Task: estimate the r²SCAN with HSE06 band edges result for O vacancy in KAgO in I4/mmm (in the growth that favours it most) (remark: further charges may be stable).
Answer: formation energy for EF in the middle of the band gap 1.45 eV

Task: estimate the DFT-r2SCAN result for TmAg3Cl6(0001) surface in R-3.
Answer: surface energy 0.1 J/m²

Task: estimate the DFT-r2SCAN result for W4Mo4Cr in Fmmm.
Answer: total DOS at the Fermi energy calculated with SOC 0.47 per eV per atom

Task: estimate the DFT-r2SCAN result for CeRuAsO in P4/nmm (remark: metallic, and in good metals electrons carry most of the heat).
Answer: K/μ 1.71, longitudinal wave velocity 4.58 km s⁻¹, sound velocity vT (shear mode) 2.63 km s⁻¹, average speed of sound 2.92 km s⁻¹, T_Debye 337 K and κ_min 0.82 W/mK

Task: estimate the DFT-r2SCAN result for Sr2Au4ZnIn3 in P-4m2.
Answer: indium 5p occupation number per atom 2.7 and centre of gravity of the occupied In 5p states with respect to the Fermi energy -2.71 eV

Q: What does r²SCAN+rVV10 with HSE06 band edges give for the point defect N(S) in Si2SeS3 in Cm (at (0.62, 0, 0.32) on Wyckoff site 2a, growth optimized to form this defect) (remark: further charges may be stable)?
A: The defect formation energy at the valence band maximum (q = 0) is 2.42 eV and the defect formation energy at the valence band maximum (q = -1) is 4.04 eV.

In the lab, Ca2V2O7 (P-1) shows a band gap of 2.67 eV (powder, UV-visible absorption edge).
Q: What does DFT-HSE06 give for Ca2V2O7 in P-1?
A: The calculated minimum direct band gap is 4.71 eV, the D_calc is 3.34 g cm⁻³ and the energy relative to the most stable decomposition products is -38 meV atom⁻¹.

Q: What does DFT-HSE06 give for Ba on In's site in Ba3In2O6 in I4/mmm?
A: The trap level Et − Ev (+/-) is 0.82 eV and the trap depth Ec − Et (+/-) is 1.27 eV.

Q: What does DFT-r2SCAN give for YZrMn4Ge4 in P4/mmm?
A: The colour parameter L* is 73, the CIELAB red-green coordinate a* is 2, the b* is 1 and the colour coordinate C* (CIELAB) is 3.

Task: estimate the r²SCAN+SOC result for n-type carriers in Er2NiAs2 in P63/mmc (remark: The undoped crystal's own electrons and holes change the coefficient by 10 μV/K or more up to 10²¹ per cm³ at 300 K, up to 10²¹ at 600 K and up to 10²¹ at 900 K, and the second set's often at heavier doping and lower temperature too. Those values hang on the overlap, and on giving electrons and holes the same relaxation time. r2SCAN can close a real gap. In the DFT code and without spin-orbit coupling, HSE06 gives these bands no gap).
Answer: maximum power factor per unit relaxation time (PF/τ) at 300 K 3.5 ×10¹⁰ W/(m K² s), maximum power factor per unit relaxation time (PF/τ) at 600 K 8.8 ×10¹⁰ W/(m K² s) and maximum power factor per unit relaxation time (PF/τ) at 900 K 13 ×10¹⁰ W/(m K² s)

Task: estimate the r²SCAN+rVV10 result for HgCd2O2(OH)Cl in C2/m.
Answer: elastic shear modulus 13 GPa and Young's modulus 34 GPa

Task: estimate the DFT-r2SCAN result for Hf2PdAu6 in C2/m.
Answer: enthalpy of formation -0.4 eV atom⁻¹